DFT-PBEsol run on Ba3SrSSe3 (space group Pmmm) finished: average high-frequency dielectric constant = 5.362, zero-frequency electronic refractive index (directional average) = 2.316
DFT-r2SCAN run on ordered BaS₀.₂₅Se₀.₇₅ (space group No. 47) finished: average high-frequency dielectric constant = 4.663, zero-frequency electronic refractive index (directional average) = 2.159
r2SCAN+D3(BJ)-ATM run on Cd4SSe3 (space group I-42m) (remark: doubtful) finished: average high-frequency dielectric constant = 6.286, zero-frequency electronic refractive index (directional average) = 2.507 [lab value: CdSe0.75S0.25 (alloy, P63mc): refractive index = 2.38 (film, transmission)]
DFT-PBEsol run on RbMgAuSe₂ (space group No. 13), constrained to the KMgAuSe₂ lattice finished: average high-frequency dielectric constant = 5.393, zero-frequency electronic refractive index (directional average) = 2.322
r2SCAN+D4 run on Ga₂AlBP₄ (space group No. 38), uniaxial ε_[010] = -4.5%, ε_⊥ = 0 (remark: doubtful) finished: average high-frequency dielectric constant = 9.251, zero-frequency electronic refractive index (directional average) = 3.042
DFT-PBEsol run on Na2LiInBr2Cl4 (space group P1) finished: average high-frequency dielectric constant = 2.902, zero-frequency electronic refractive index (directional average) = 1.703
AK13 run on PbB2GeO6 (space group R-3) finished: average high-frequency dielectric constant = 3.503, zero-frequency electronic refractive index (directional average) = 1.871, birefringence (n_e − n_o) = -0.082
DFT-PBEsol run on CaMg₃Te₄ (space group No. 215) finished: average high-frequency dielectric constant = 5.284, lattice thermal conductivity (κ_xx + κ_yy + κ_zz)/3 at 300 K = 2.455 W/(m K), average κ_L at 300 K (isotopically pure) = 2.495 W/(m K), zero-frequency electronic refractive index (directional average) = 2.299, birefringence (n_e − n_o) = 0.000